First-principles data

With MACE-MPA-0 (machine-learned potential), we obtain for InPdPtSc (F-43m, No. 216) (-3.6% equibiaxial strain in (111)) a min. optical phonon freq. at Γ (imag. as negative) of 67.33 cm^-1.
With r2SCAN+rVV10 with HSE06 band edges, we obtain for P63/mmc GaSe(0001) on Fm-3m Na2O(111) a valence band lineup (GaSe measured from Na2O) of -0.62 eV and a conduction band lineup (GaSe measured from Na2O) of -2.42 eV.
With r2SCAN meta-GGA, we obtain for brezinaite (Cr3S4) (C2/m, No. 12) a volume of 16.7 Å3/atom. As measured, it has a volume of 15.71 Å³/atom (diffraction).
With GGA-PBEsol, we obtain for Cl6CsIrMg (P312, No. 149) a theoretical Eg^dir of 2.242 eV.
With HISS+SOC, we obtain for Pd4Zn3Al (I4/mmm) a volume of 14.1 Å3/atom.
With r2SCAN meta-GGA, we obtain for CaCuGdSSe2 (Cmcm, No. 63) a magnetic moment of 0.00 Bohr magnetons per atom.
Calculations on GdPd3 (Pm-3m, No. 221) with r2SCAN meta-GGA yield a R(450 nm) of 58 %, a R(550 nm) of 48 %, a R(633 nm) of 40 % and a R(650 nm) of 39 %.
Calculations on Cu5Sr (F-43m, No. 216) with PET-OMAD-S (machine-learned potential) (remark: without LO-TO splitting) yield a maximum zone-center phonon frequency (no LO-TO splitting) of 261 cm^-1.
With r2SCAN meta-GGA, we obtain for BaGa3Si (I4mm, No. 107) an out-of-plane (c-axis) ρλ product of 99.01 10⁻¹⁶ Ω m².
Calculations on Ba5Sb3 (P6_3/mcm, No. 193) with r2SCAN+rVV10 (remark: the magnetic order is undecided) yield a maximum local magnetic moment of 0.06 μB and a volume magnetization μ0M of 0.03 T.
With r2SCAN meta-GGA, we obtain for P7Ru12Zr2 (P-6, No. 174) a product of resistivity and electron mean free path along the least favourable axis of 221 ×10⁻¹⁶ Ω m².
Calculations on a Rh2P(111)/Cu(111) junction, coincidence cell 2 with r2SCAN+rVV10 yield an interface separation energy of 2.70 J/m^2, a minimum atom–atom distance between film and substrate of 2.41 angstrom and a CPD of -0.243 eV.
Calculations on the N(O)–C(Al) pair in corundum (Al2O3) with PBE0 (remark: C_Al–N_O(+4) has rearranged away from the named sites) yield a binding energy Eb ((C(Al)–N(O))^{4+} formed from C(Al)^{+} + N(O)^{3+}, > 0 is attractive) of 2.73 eV.
With r2SCAN meta-GGA, we obtain for MgO6Pb2W (Fm-3m, No. 225) an enthalpy of formation of -2.08 eV/atom.
Calculations on Ga7Ir2Sc (I4/mmm, No. 139) with r2SCAN meta-GGA yield a G of 44.5 GPa, a Young's modulus E of 118 GPa, a Poisson's ratio ν of 0.32, a mass per unit volume of 8.94 g cm⁻³, a B of 111 GPa and a universal elastic anisotropy index of 0.39.
Calculations on NiSiTe (Pca2_1, No. 29) with r2SCAN meta-GGA yield an electronic density of states at the Fermi level N(EF) of 0.12 per eV per atom.
Calculations on IrNiPt2Ta2Zn2 (C222, No. 21) with r2SCAN meta-GGA yield an enthalpy of formation of -0.53 eV/atom.
Calculations on CaGd2O4 (Fd-3m, No. 227) (for T = 300 K) with r2SCAN meta-GGA yield a 100 × F_cubic/F_harmonic at classical thermal displacements of 16, a four-phonon share of heat-carrying phonon scattering in per cent of 4 and a percentage of lattice thermal conductivity from wave-like tunnelling of 3.
With r2SCAN+rVV10, we obtain for wurtzite GaSb (P6_3mc, No. 186) (for T = 600 K) a median MFP of heat-carrying phonons of 100 nm, a median group velocity of heat-carrying phonons of 2.2 km s⁻¹ and a median τ of heat-carrying phonons of 55 ps.
Calculations on the (010) B6LaLuW surface (Pbam, No. 55) with r2SCAN meta-GGA yield a work function Φ of 3.66 eV.
With DFT-LDA, we obtain for As2Li2NaY (P-3m1, No. 164) a volume of 17.9 Å3/atom.
With r2SCAN meta-GGA, we obtain for ZrVGe (P4/nmm) a product of resistivity and electron mean free path along the least favourable axis of 48.9 ×10⁻¹⁶ Ω m².
Calculations on YScRuRh (F-43m) with r2SCAN meta-GGA yield an electron occupation of the 4d subshell per rhodium atom of 8.4 and a band center ε_4d − EF of occupied Rh states of -2.45 eV.
Calculations on 2H-ScCuO2 (P63/mmc) (+2% uniaxial strain along [0001], other dimensions held) with GGA-PBEsol (remark: doubtful: two programs disagree under PBEsol) yield a total energy per atom referenced to zero strain of 5.942 meV atom⁻¹.